crystal; space group; case; functional; remark; result; experiment
Ni5Ir; No. 12; -; DFT-r2SCAN; -; "modulus of elasticity in shear 106 GPa; Young modulus 276 GPa"; -
Ag4SiO4; No. 86; -; DFT-r2SCAN; -; "u_rms,∥c(Ag, 298 K) 0.144 angstrom; rms displacement of Ag perpendicular to c at 298 K 0.137 angstrom; u_rms,∥c(Si, 298 K) 0.108 angstrom; rms displacement of Si perpendicular to c at 298 K 0.102 angstrom; u_rms,∥c(O, 298 K) 0.126 angstrom; rms displacement of O perpendicular to c at 298 K 0.122 angstrom"; -
Be3Zn2Se5; No. 160; on the lattice of Be3Zn2S5; DFT-PBEsol; -; "lowest Γ-point phonon frequency excluding acoustic modes (imaginary reported as negative) 18.17 1/cm; direction-averaged optical dielectric constant 6.758; isotropically averaged refractive index n(λ → ∞) 2.600; ne − no 0.039"; -
BaCu2Sb2; No. 139; -; DFT-r2SCAN; -; "principal component of the electric field gradient at the barium site 0.42 ×10²¹ V/m²; electric field gradient asymmetry η at the barium nucleus 0.00; Ba quadrupolar coupling constant CQ (absolute value) 2.37 MHz; frequency of the uppermost Ba NQR line 1.19 MHz; principal component of the electric field gradient at the copper site -0.64 ×10²¹ V/m²; electric field gradient asymmetry η at the copper nucleus 0.00"; -
Ag3In2Ga2; No. 12; -; DFT-r2SCAN; -; "partial DOS of Ag 4d states at EF per eV and Ag atom 0.053; partial DOS of In 5s states at EF per eV and In atom 0.12; partial DOS of In 5p states at EF per eV and In atom 0.33; partial DOS of Ga 4s states at EF per eV and Ga atom 0.11; partial DOS of Ga 4p states at EF per eV and Ga atom 0.30"; -
KSn(SO4)F; No. 2; -; DFT-r2SCAN; -; "centroid of the K-projected phonon DOS 126 1/cm; centroid of the Sn-projected phonon DOS 110 1/cm; centroid of the S-projected phonon DOS 670 1/cm; centroid of the O-projected phonon DOS 478 1/cm; centroid of the F-projected phonon DOS 247 1/cm"; -
AgCu5; No. 123; -; DFT-HSE06; -; lowest Γ-point phonon frequency excluding acoustic modes (imaginary reported as negative) 72.81 1/cm; -
amorphous Ta50La31Hf19 oxide; -; -; r²SCAN+rVV10; a learned potential made the glass; "average Born effective charge of Hf 5.04 e; average Born effective charge of La 4.37 e; average Born effective charge of O -2.45 e; average Born effective charge of Ta 5.62 e"; -
RaPb3Se4; No. 65; -; r²SCAN+rVV10; -; "mean Ra Bader volume 30.4 Å^3; mean Pb Bader volume 26.9 Å^3; mean Se Bader volume 35.1 Å^3"; -
Rh3PtAl4; R-3m; -; DFT-r2SCAN; -; N(E) within ~0.2 eV of EF 0.632 states/eV per atom; -
Zr0.57Ta0.27Si0.1Nb0.06O2.165 glass; -; -; r²SCAN+rVV10; "a learned potential made the glass; this method failed its lab check; its conductivities tend to be low"; "Allen-Feldman thermal conductivity at room temperature 0.834 W/mK; thermal diffusivity at room temperature 0.358 mm²/s"; -
stannite-type Cu2FeSnSe4; -; -; DFT-r2SCAN; -; "E_above_hull 28 meV/atom; cohesive energy (E_coh) 3.59 eV/atom; density 5.58 g/cm3; formation enthalpy with spin-orbit coupling -0.355 eV/atom"; density 5.59 g/cm³ (tetragonal, X-ray density), formation enthalpy -254 kJ/mol, or -0.329 eV/atom (298.15 K, calorimetry of direct synthesis from the elements)
MnInIBr2; No. 11; -; r²SCAN+U+rVV10 shifted to the HSE06 gap; -; "RI at 589 nm (vibration direction 25° from a) 2.28; n (E ∥ b, λ = 589 nm) 2.38; refractive index (589 nm, 14° from c) 2.45"; -
PbO2; No. 62; -; DFT-r2SCAN; without LO-TO splitting; highest phonon wavenumber at q = 0 (without LO–TO splitting) 556 1/cm; PbO2 (P42/mnm): highest zone-centre phonon 653 cm⁻¹ (Raman)
α-B; No. 166; at 600 K; DFT-r2SCAN; -; "third- to second-order force ratio F3/F2 in percent at classical thermal displacements 17; percentage contribution of four-phonon processes to the scattering of heat-carrying phonons 4; wave-like tunneling share of κL in percent 2"; -
Mg2LiInSe4; Cm; -; PET-MAD-S 1.6 (machine-learned potential); -; lowest Γ-point phonon frequency excluding acoustic modes (imaginary reported as negative) 51.59 1/cm; -
Ba5SnS6; C2/m; -; r²SCAN+rVV10; has imaginary modes; "largest imaginary phonon frequency -48 1/cm; max. phonon frequency 260 1/cm; highest longitudinal-optic mode frequency at the Brillouin zone centre 260 1/cm"; -
LaZrPd2Sb2 (11-20) surface; No. 164; 9.1 Å film; TM; doubtful: it includes the strain energy of another functional's geometry; γ_surf 1.4 J m⁻²; -
Nb12RuAu3; Pmmm; -; DFT-r2SCAN; -; "color coordinate L* 85; CIELAB a* 0.00; colour coordinate b* 0.00; chroma (C*ab) 0.00"; -
Fe4Ni5; No. 139; j: 0.3, double counting: fixed, bands: r2scan, kelvin: 600; r²SCAN+DMFT at 600 K with J = 0.3 eV and a fixed double counting, paramagnetic, with an assumed rate for phonons; with mostly assumed scattering; DMFT resistivity in the paramagnetic state at 600 K 45 micro-ohm cm; -
sillimanite (Al2SiO5); -; -; DFT-r2SCAN; -; "ratio of bulk modulus to shear modulus 1.84; vl 9.61 km/s; transverse speed of sound 5.39 km/s; average sound velocity 6.00 km/s; θ_Debye 819 K; theoretical minimum κL 2.4 W/mK"; longitudinal speed of sound 9.652 km/s (sillimanite, single crystal, Voigt average of single-crystal stiffnesses, Brillouin scattering), transverse speed of sound 5.204 km/s (sillimanite, single crystal, Reuss average from single-crystal constants, Brillouin scattering), mean speed of sound 5.927 km/s (measured elastic constants), Debye temperature 772 K (sillimanite, from elastic constants)
Yb4Bi3; I-43d; -; r²SCAN+rVV10; -; "abs(m_spin) on Yb (SOC) 0.12 μB; net spin moment with SOC 0.47 μB per formula unit"; -
Rb2Li4BiSb; Pmm2; -; r²SCAN+rVV10; -; E_f -0.6 eV/atom; -
SrGaN; No. 129; -; DFT-r2SCAN; -; "color coordinate L* 59; CIELAB a* 11; colour coordinate b* 12; chroma (C*ab) 17"; -
Pd2NiGa; No. 69; -; DFT-r2SCAN; -; "single-crystal elastic constant C11 215 GPa; single-crystal elastic constant C12 159 GPa; single-crystal elastic constant C13 137 GPa; single-crystal elastic constant C22 239 GPa; single-crystal elastic constant C23 152 GPa; single-crystal elastic constant C33 248 GPa"; -
ruarsite (RuAsS); P21/c; -; r²SCAN shifted to the HSE06 gap; -; "calculated optical absorption onset relative to Eg 0.40 eV; optical absorption edge at 10 μm⁻¹ (direct transitions only) 2.05 eV; direct optical absorption coefficient α at λ = 589 nm 13 per μm; limiting efficiency of a 0.5-micrometre-thick solar cell based on the direct absorption spectrum 18.1 %"; -
HfZr2S2Se4; No. 156; at 3 GPa; r²SCAN+D3(BJ); -; lowest Γ-point phonon frequency excluding acoustic modes (imaginary reported as negative) 29.12 1/cm; -
In2Te5(I); -; -; r²SCAN+rVV10 and r²SCAN; -; "maximum thickness-shear electromechanical coupling coefficient k² 18.2 %; highest transverse thin-film piezoelectric coefficient e31,f 1.32 C m⁻²; energy-harvesting figure of merit FOM_max 5.8 GPa"; -
Sr2BiScO6; R-3; -; DFT-r2SCAN; -; "principal component of the electric field gradient at the oxygen site 8.53 ×10²¹ V/m²; electric field gradient asymmetry η at the oxygen nucleus 0.16; O quadrupolar coupling constant CQ (absolute value) 5.28 MHz; frequency of the uppermost O NQR line 1.57 MHz"; -
RbPuBrCl3; No. 12; -; r²SCAN+rVV10 shifted to the HSE06 gap; -; "optical absorption edge at 1 μm⁻¹ (direct transitions only) 3.31 eV; calculated optical absorption onset relative to Eg 0.01 eV; optical absorption edge at 10 μm⁻¹ (direct transitions only) 5.63 eV; direct optical absorption coefficient α at λ = 589 nm 0.00 per μm; limiting efficiency of a 0.5-micrometre-thick solar cell based on the direct absorption spectrum 1.8 %"; -
Zr3Ta; No. 59; -; DFT-r2SCAN; -; "principal component of the electric field gradient at the tantalum site 6.19 ×10²¹ V/m²; electric field gradient asymmetry η at the tantalum nucleus 0.82; Ta quadrupolar coupling constant CQ (absolute value) 474 MHz; frequency of the uppermost Ta NQR line 94.3 MHz"; -
HgCd2Te3; No. 9; p-type carriers; HSE06 + spin-orbit coupling; -; "thermoelectric power at 900 K and a carrier density of 1e+18 cm⁻³ 463 uV/K; thermoelectric power at 900 K and a carrier density of 1e+19 cm⁻³ 403 uV/K; thermoelectric power at 900 K and a carrier density of 1e+20 cm⁻³ 216 uV/K; thermoelectric power at 900 K and a carrier density of 1e+21 cm⁻³ 75 uV/K"; -